First-principles data

Task: estimate the SCAN result for rock-salt chromium mononitride.
Answer: rigidity modulus μ of the isotropic aggregate 205 GPa, E_iso 496 GPa, effective isotropic Poisson ratio 0.207, C11 646 GPa, C12 99.7 GPa and C13 99.7 GPa
Experimentally, it has a Young's modulus of 400 GPa (B1-NaCl). Experimentally, CrN (Fm-3m) has a Poisson's ratio of 0.22 (film) and a C11 of 540 GPa (film, X-ray diffraction strain analysis of a polycrystalline coating).

Q: What does LAK give for chromium(III) oxychloride (space group Pmmn)?
A: The rigidity modulus μ of the isotropic aggregate is 40.6 GPa, the E_iso is 99.9 GPa, the effective isotropic Poisson ratio is 0.231, the C11 is 209 GPa, the C12 is 42.1 GPa and the C13 is 28.7 GPa.

Q: What does OFR2 give for chalcopyrite-type zinc tin phosphide?
A: The rigidity modulus μ of the isotropic aggregate is 41.2 GPa, the E_iso is 104 GPa, the effective isotropic Poisson ratio is 0.260, the C11 is 108 GPa, the C12 is 54.3 GPa and the C13 is 53.3 GPa.

Q: What does r2SCAN+D4 give for gray arsenic (space group R-3m)?
A: The rigidity modulus μ of the isotropic aggregate is 26.0 GPa, the E_iso is 64.1 GPa, the effective isotropic Poisson ratio is 0.231, the C11 is 136 GPa, the C12 is 47.2 GPa and the C13 is 31.6 GPa.
As measured, As (R-3m) has a Young's modulus of 75.8 GPa, a C11 of 123.6 GPa (295 K, quoted from Pace et al.), a C12 of 30.3 GPa (trigonal, single crystal, 298 K) and a C13 of 62.3 GPa (α-As).

Task: estimate the r2SCAN+D3 result for potassium lead chloride (space group P2_1/c) (remark: it relaxed far from the starting structure).
Answer: rigidity modulus μ of the isotropic aggregate 13.2 GPa, E_iso 34.1 GPa, effective isotropic Poisson ratio 0.295, C11 48.1 GPa, C12 21.5 GPa and C13 22.7 GPa
In the lab, it shows a shear modulus of 11.1 GPa (G55, approximate) and a Young's modulus of 24.9 GPa (single crystal, E2, along axis 2, approximate).

Q: What does hybrid DFT (HSE06) give for magnesia?
A: The rigidity modulus μ of the isotropic aggregate is 133 GPa, the E_iso is 315 GPa, the effective isotropic Poisson ratio is 0.186, the C11 is 306 GPa, the C12 is 97.6 GPa and the C13 is 97.6 GPa.
In the lab, MgO (Fm-3m) shows a shear modulus of 130.3 GPa (periclase, 298 K), a Young's modulus of 310 GPa (ceramic, 298 K), a Poisson's ratio of 0.18 (cubic), a C11 of 286 GPa (single crystal, 293 K, ultrasonic) and a C12 of 95.6 GPa (periclase).

Task: estimate the DFT-PBEsol result for Ca3Fe2Si3O12 garnet.
Answer: rigidity modulus μ of the isotropic aggregate 79.4 GPa, E_iso 202 GPa, effective isotropic Poisson ratio 0.271, C11 262 GPa, C12 89.0 GPa and C13 89.0 GPa
In experiments on it, the shear modulus is 90 GPa (andradite garnet), the C11 is 289 GPa (andradite, garnet, single crystal, 298 K, 96 mol% andradite) and the C12 is 92 GPa (andradite, garnet, single crystal, 298 K, 96 mol% andradite).

Task: estimate the vdW-DF2 result for cubic hafnium(IV) nitride.
Answer: rigidity modulus μ of the isotropic aggregate 45.3 GPa, E_iso 122 GPa, effective isotropic Poisson ratio 0.343, C11 224 GPa, C12 82.0 GPa and C13 82.0 GPa